{"compound": "molybdenum phosphide MoP", "space_group": "Cmcm, orthorhombic", "method": "PBEsol+DMFT", "coefficient of the T-linear term in the electronic heat capacity [mJ/(mol K²)]": 3.110, "expt.": "MoP (P-6m2): Sommerfeld coefficient 2.38 mJ/(mol K²) (from the heat capacity, on a single crystal)"}
{"compound": "a-Co0.7Si0.13B0.12P0.05", "method": "r²SCAN", "remark": "a learned potential made the glass", "vibrational entropy at 300 K [k_B per atom]": 3.01, "E_ZPE [meV per atom]": 48.0}
{"compound": "Ca3Mg7Au4 intermetallic", "space_group": "C2/m, monoclinic", "method": "r²SCAN", "E_hull [meV per atom]": 23, "cohesive energy per atom [eV per atom]": 2.82, "electronic DOS g(E_F) [per eV per atom]": 0.45, "band-structure Sommerfeld coefficient γ_band [mJ/(mol K²)]": 14.8, "density [g cm⁻³]": 5.60, "spin-orbit-corrected formation energy per atom [eV per atom]": -0.559}
{"compound": "orthorhombic CaVO3", "space_group": "Pnma", "system": "element: O", "method": "PBEsol, harmonic", "upper bound over lower bound of the lowest phononic bandgap from DFT-PBEsol (taken as 1 without a gap)": 1, "phonon zero-point energy (ZPE) with the PBEsol functional [meV per atom]": 65.6, "phonon entropy at 298 K calculated with the PBEsol functional [J/(mol K)]": 89.5, "average O vibrational frequency (PBEsol) [1/cm]": 423, "mean force constant of O (PBEsol) [N/m]": 191, "1D u_rms (O, 0 K, PBEsol) [Å]": 0.0548}